* BaPr2Sc2O7 [P42/mnm]: DFT (r2SCAN) incompressibility 145 GPa
* In5Ga2Sn2 [C2/m]: DFT (r2SCAN) incompressibility 38 GPa
* Ti3Zn3N [Fd-3m]: DFT (r2SCAN) incompressibility 151 GPa
* forsterite (Mg2SiO4): vdW-DF-cx incompressibility 121 GPa; vs measured: bulk modulus 129 GPa (olivine, single crystal, Brillouin scattering)
* Ba3Si2B6O16 [P-1]: DFT (r2SCAN) incompressibility 87 GPa
* GaV2O5 [P-1]: r2SCAN+U incompressibility 210 GPa
* CdS [R3m]: DFT (r2SCAN) incompressibility 60 GPa; vs measured: CdS (greenockite, P63mc): bulk modulus 60.7 GPa (single crystal, 298 K, adiabatic, constant electric field)
* SrCaAu2Ga2 [P-3m1]: hybrid DFT (HSE06) incompressibility 57 GPa
* Sc2Ir3Ga [R-3m]: DFT-PBEsol incompressibility 200 GPa
* PbSc2O2 [I4/mmm]: r2SCAN+rVV10 incompressibility 78 GPa
* Lu3In5O12 [Ia-3d]: DFT (r2SCAN) incompressibility 147 GPa
* Sr2CuRh3O8 [Cm]: DFT (r2SCAN) incompressibility 106 GPa
* TaWMn3Ge [P63mc]: DFT (r2SCAN) incompressibility 210 GPa
* WRuCoPt [Pmmm]: PET-OMat-S (machine-learned potential) incompressibility 263 GPa
* BaGa12O19 [P63mc]: DFT (r2SCAN) incompressibility 186 GPa
* UGeO4 [I41/amd]: r2SCAN+U incompressibility 182 GPa
* CsHP2MoO9 [P21/c]: DFT-PBEsol incompressibility 19 GPa
* Na2C3O2 [C2/c]: DFT (r2SCAN) incompressibility 38 GPa
* Cu3VTe4 [P-42m]: r2SCAN+rVV10 incompressibility 27 GPa
* Sm2OS2 [P21/c]: DFT (r2SCAN) incompressibility 93 GPa
* CaAgP [Pnma]: DFT (r2SCAN) incompressibility 73 GPa
* Ba5In2Se8 [Fmm2]: DFT (r2SCAN) incompressibility 31 GPa
* LaPtO3 [Pbcm]: DFT (r2SCAN) incompressibility 117 GPa
* BaCaFe4O7 [Cc]: r2SCAN+U incompressibility 103 GPa